r²SCAN gives CaLa5Pt6 (Immm) a reflectance (λ = 450 nm) of 45 %, a reflectance (λ = 550 nm) of 48 %, a reflectance (λ = 633 nm) of 49 % and a reflectance (λ = 650 nm) of 48 %.
r²SCAN gives Ru4TiSr10O20 (I4/mmm) a magnetization M of 0.00 Bohr magnetons per atom.
r²SCAN predicts that Au6Sc5Ca (Immm) has a V/N of 19.9 Å^3/atom.
r²SCAN predicts that Al2Ag5Mg (I4/mmm) has a bulk resistivity times mean free path along the axis where the product is largest of 11.7 ×10⁻¹⁶ Ω m².
r²SCAN gives W3Ta2Mo (P-3m1) a crystallographic density Dx of 17.01 g/cm³, an average nearest-neighbour interatomic distance of 2.763 angstrom, an a-axis length of 4.522 angstrom, a lattice parameter c of 5.563 angstrom and an average distance from the Mo site to its 8 nearest neighbors of 2.770 angstrom.
r²SCAN gives In7Rh5 (I4mm) a lightness in the CIE L*a*b* color space of 80, a colour parameter a* of -1, a b* value of 9 and a chroma (C*ab) of 9.
When C7H6BFO3 (P-1) is measured, the volume is 10.24 Å³/atom (293 K, diffraction). r2SCAN+rVV10 gives C7H6BFO3 (P-1) a V/N of 9.3 Å^3/atom.
r2SCAN+rVV10 with HSE06 band edges predicts that Sr2ZnN2(001)/hexagonal MoS2(0001) has a valence band offset of Sr2ZnN2 with respect to MoS2 of 0.69 eV and a conduction band offset of Sr2ZnN2 with respect to MoS2 of 0.87 eV.
r2SCAN shifted to the HSE06 gap + SOC predicts that Tl3Y2BiS6 (C2/m) has a long-wavelength refractive index of 2.95, a clamped-ion dielectric permittivity ε(∞) of 8.71, a refractive index at a wavelength of 589 nm of 3.70, a birefringence Δn at long wavelengths of 0.079, a Δn at 589 nm of 0.210 and an E_onset (direct absorption, α = 1/μm) of 2.00 eV.
r²SCAN gives Hf2Mg2Sc3 (Cmmm) a g(EF) of 0.64 per eV per atom.
r²SCAN predicts that Cd2Ti (P4/nmm) (cell parameters taken from TiAg2) has an average DOS within approximately ±0.2 eV of the Fermi level of 0.618 states/eV per atom, a free-carrier plasma energy averaged over all directions of 4.756 eV, a bare in-plane plasma frequency ωp,ab of 4.946 eV, a c-axis Drude plasma frequency of 4.352 eV, a ρ0λ averaged over transport directions of 12.21 10⁻¹⁶ Ω m² and an in-plane ρλ product of 11.86 10⁻¹⁶ Ω m².
r²SCAN predicts that InRu6Nb5 (P2/m) has a real part of the dielectric constant at a wavelength of 633 nm of 13 and an imaginary part of the dielectric constant at a wavelength of 633 nm of 32.
r2SCAN+rVV10 predicts that CdPbI4 (C2/m) has a Vzz at the Pb nucleus of 3.42 ×10²¹ V/m², a (Vxx − Vyy)/Vzz at the Pb site of 0.86, a Vzz at the Cd nucleus of -1.28 ×10²¹ V/m² and a (Vxx − Vyy)/Vzz at the Cd site of 0.75.
r2SCAN+rVV10 gives PtCo5Se12 (C2/m) a plasma energy ħω_p of 2.95 eV, a vF,rms of 3.30 ×10⁵ m/s, a resistivity–mean free path product (ρλ) of 20.1 ×10⁻¹⁶ Ω m², a lowest free-carrier plasma energy of 1.61 eV, a maximum plasma frequency of 3.43 eV and a product of bulk resistivity and mean free path (ρ0λ) along the optimal axis of 14.7 ×10⁻¹⁶ Ω m².
r²SCAN predicts that CuZn2F6 (P21/c) has an electron density-of-states effective mass of 21 m₀, an effective density of states for electrons at T = 300 K of 2.5e+21 cm^-3, a separation between the lowest conduction band and the next one of the same spin of 0.00 eV, a separation between the spin-up and spin-down conduction band minima of 1.83 eV, a valence-band density-of-states effective mass of 26 m₀ and a VB effective density of states at 300 K of 3.4e+21 cm^-3.
r2SCAN+rVV10 with HSE06 band edges predicts that zirconium incorporated on the lanthanum sublattice in LaTlGeSe4 (Pbca) (defect formation energy minimized over growth conditions) has an E_form (EF at midgap) of 0.89 eV.